At the DFT-PBEsol level, TiAl2Ru3 (P4/mmm) shows a phonon-limited resistivity at 300 K of 11.3 μΩ cm.
According to DFT-r2SCAN, cubic Na (Fm$\bar{3}$m, no. 225) has a phonon-limited resistivity at 300 K of 2.8 μΩ cm. In the lab, Na (Im-3m) shows a resistivity of 4.69 μΩ cm (298 K).
According to DFT-PBEsol, Ti$_{2}$CGe MAX phase ((0001)-plane biaxial strain: +3%) has a phonon-limited resistivity at 300 K of 19.3 μΩ cm. When unstrained Ti2CGe (211 MAX phase, P63/mmc) is measured, the resistivity is 30 μΩ cm (300 K).
At the DFT-r2SCAN level, fluorite-type PtSn2 (Fm-3m) shows a phonon-limited resistivity at 300 K of 11.7 μΩ cm.
At the DFT-PBEsol level, NiAs-type SnCu (under biaxial strain of +2.4% in the (0001) plane, other dimensions fixed) shows a phonon-limited resistivity at 300 K of 6.6 μΩ cm.
According to DFT-PBEsol, α-Al ((001)-plane biaxial strain: -1.5%) (remark: doubtful: the k-mesh, or the interpolation on it, may be too coarse) has a phonon-limited resistivity at 300 K of 2.2 μΩ cm. Experiment gives unstrained Al (Fm-3m) a resistivity of 2.8 μΩ cm (bulk).
According to DFT-PBEsol, orthorhombic OsB$_{2}$ has a phonon-limited resistivity at 300 K of 25.2 μΩ cm. When it is measured, the resistivity is 36 μΩ cm (orthorhombic, ceramic, 300 K, four-probe ac resistivity).
At the DFT-r2SCAN level, NaIn (Fd-3m) (+2.4% biaxial strain in the (001) plane, other dimensions held) (remark: doubtful) shows a phonon-limited resistivity at 300 K of 28.3 μΩ cm.
According to DFT-PBEsol, rock-salt ZrC (under 2 GPa pressure) has a phonon-limited resistivity at 300 K of 15.4 μΩ cm. Experimentally, ZrC (Fm-3m) at ambient pressure has a resistivity of 42 μΩ cm (298 K).
According to DFT-PBEsol, TiTaN2 (P-6m2) (on the lattice of HfTaN2) has a phonon-limited resistivity at 300 K of 37.0 μΩ cm.
At the DFT-PBEsol level, hexagonal Hf$_{3}$MoN$_{4}$ (P$\bar{6}$m2, no. 187) (using the Nb$_{3}$MoN$_{4}$ cell parameters) shows a phonon-limited resistivity at 300 K of 64.5 μΩ cm.
At the DFT-r2SCAN level, LaPtP (P63/mmc) shows a phonon-limited resistivity at 300 K of 41.7 μΩ cm.
At the DFT-PBEsol level, B2 RuAl (Pm$\bar{3}$m, no. 221) (-1.6% uniaxial strain parallel to [110]) shows a phonon-limited resistivity at 300 K of 6.6 μΩ cm. In the lab, unstrained RuAl (Pm-3m) shows a resistivity of 14.3 μΩ cm (polycrystal, 300 K, van der Pauw).
At the DFT-r2SCAN level, rhombohedral TaTiC$_{2}$ (R3m, no. 160) shows a phonon-limited resistivity at 300 K of 21.0 μΩ cm.
According to DFT-PBEsol, monoclinic WMo (P2$_{1}$/m, no. 11) has a phonon-limited resistivity at 300 K of 5.3 μΩ cm.
At the DFT-r2SCAN level, cubic AuIn$_{2}$ (Fm$\bar{3}$m, no. 225) shows a phonon-limited resistivity at 300 K of 7.8 μΩ cm. When it is measured, the resistivity is 8 μΩ cm (295 K, quoted from Jan et al.).